First-principles data

Within r2SCAN+rVV10 shifted to the HSE06 gap, C10H10N2O3 (P-1) is found to have a refractive index at 589 nm (at 24° from b) of 1.55, a refractive index at 589 nm (at 38° from c) of 2.14 and a refractive index at 589 nm (at 44° from a) of 2.24. K2NpTa3O12 (R-3m) was studied in r2SCAN shifted to the HSE06 gap, where its refractive index at 589 nm (across c) equals 2.10 and its refractive index at 589 nm (along c) equals 2.12. K3V5O14 (P31m) was studied in r2SCAN shifted to the HSE06 gap, where its refractive index at 589 nm (across c) equals 2.19 and its refractive index at 589 nm (along c) equals 2.03. Within r2SCAN shifted to the HSE06 gap, Li3Sc3TiSe8 (R-3m) is found to have a refractive index at 589 nm (across c) of 3.31 and a refractive index at 589 nm (along c) of 2.90. Mn2SeBr2 (R-3m) was studied in r2SCAN+rVV10 shifted to the HSE06 gap, where its refractive index at 589 nm (across c) equals 2.35 and its refractive index at 589 nm (along c) equals 2.26. Measurements on Mn2SeBr2 (phase not stated) find a refractive index of 1.64 (mean index, yellow-grey form). Within r2SCAN+rVV10 shifted to the HSE06 gap, Hg2As3Cl (C2/c) is found to have a refractive index at 589 nm (at 41° from a) of 3.98, a refractive index at 589 nm (along b) of 4.10 and a refractive index at 589 nm (at 31° from c) of 4.82. orthorhombic benzene (C6H6) was studied in r2SCAN+rVV10 shifted to the HSE06 gap, where its refractive index at 589 nm (along a) equals 1.73, its refractive index at 589 nm (along b) equals 1.75 and its refractive index at 589 nm (along c) equals 1.89. When C6H6 (Pbca) is measured, the refractive index is 1.62 (film, at 670 nm, 100 K, two-angle laser interferometry). Within r2SCAN+U shifted to the HSE06 gap, BiMnInO6 (P-31c) is found to have a refractive index at 589 nm (across c) of 2.55 and a refractive index at 589 nm (along c) of 2.34.